Atomic electron affinity
- gallium (Ga): 0.30 eV
- germanium (Ge): 1.23 eV
- arsenic (As): 0.80 eV
- selenium (Se): 2.02 eV